Laboratory data

## Ga2Te5 (I4/m, 14 atoms per cell, X-ray diffraction)
Experimental results
unit cell volume: 428.8 Å³